The electron affinity of oxygen (O) is 1.46 eV. The electron affinity of beryllium (Be) is not positive, as its atom forms no stable anion.